DFT results

CuAlO2–CuGaO2 alloy (20% CuGaO2) doped with Mg to 10^20.7 cm⁻³, grown at 1100 °C, anion share 0.6, copper share 1 and a hydrogen partial pressure of 10^−0.5 bar, with a post-growth anneal at 550 °C
functional: r²SCAN
remark: hydrogen from H2 or its compound with the anion, whichever gives it the lower chemical potential
log10 of the hole concentration in cm⁻³: 19.63
base-10 logarithm of the compensating charge per cubic centimeter: 14.13
dopant supersaturation: -0.667 eV

ordered Sc0.5Al0.5N (space group R-3m), +1.6% biaxial strain in the (0001) plane, other dimensions held
functional: DFT-HSE06
computed VBM–CBM gap: 1.9 eV

anatase (TiO2), +4.5% biaxial strain in the (110) plane
functional: PET-MAD-S 1.6 (machine-learned potential)
strain energy: 29.01 meV per atom
half-trace of the in-plane stress tensor (compression negative): 9.038 GPa

fluorite-type CoSi2, -0.75% uniaxial strain along [001]
functional: DFT-r2SCAN
remark: without LO-TO splitting
highest-frequency Γ mode without LO–TO splitting: 350 cm-1

RuNi2Si6 (space group P-3m1)
functional: MACE-MPA-0 (machine-learned potential)
lowest zone-centre optic mode frequency (negative when imaginary): 61.63 cm-1

CoF3 (space group C2/c), transition: Néel
functional: r²SCAN+U fit to orders, Monte Carlo
T_N (fit to magnetic configurations): 370 K
experiment: CoF3 (rhombohedral): Néel temperature = 460 K (G-type)

tetragonal LaOCl (space group P4/nmm)
functional: DFT-r2SCAN
static dielectric constant ε0: 15
experiment: LaOCl (P4/nmm): static permittivity = 10.8 (nanostructure, along c)

Sc2GaAlN4 (space group R3m)
functional: DFT-PBEsol
static dielectric constant ε0: 44

Li2AuPS4 (space group P1)
functional: DFT-r2SCAN
magnetization M: 0.0 μ_B/atom

NiAl (space group P4/mmm), on the lattice of NiCu
functional: DFT-PBEsol
density of states N(E) averaged over approximately EF ± 0.2 eV: 0.397 states/eV per atom
Fermi-surface average of vF: 6.080 10⁵ m/s
max. atomic spin moment ms: 0.000 μB
direction-averaged Drude plasma frequency: 6.983 eV
intraband plasma frequency ωp (E ∥ ab): 5.815 eV
Drude plasma energy ħω_p along the c axis: 8.868 eV

Li2AgSn (space group Fm-3m)
functional: DFT-PBE
magnetization M: 0.0 μ_B/atom

HgTlSi7As (space group P3m1)
functional: r²SCAN+rVV10
bulk elastic modulus: 42 GPa

LiNi3O4 (space group I4_122)
functional: DFT-HSE06
magnetization M: 0.1 μ_B/atom

Al2BAs3 (space group I-4m2), -1.5% biaxial strain in the (110) plane, other dimensions held
functional: DFT-HSE06
computed minimum direct energy gap: 1.559 eV

Ca2CuZn2P3 (space group P63/mmc)
functional: DFT-r2SCAN
density ρ: 4.07 g cm⁻³
decomposition energy ΔEd (compound minus competing phases): -1 meV per atom
cohesive energy of the solid: 3.55 eV atom⁻¹

MnGeO4 (space group I4_1md)
functional: r²SCAN+U
magnetization M: 0.0 μ_B/atom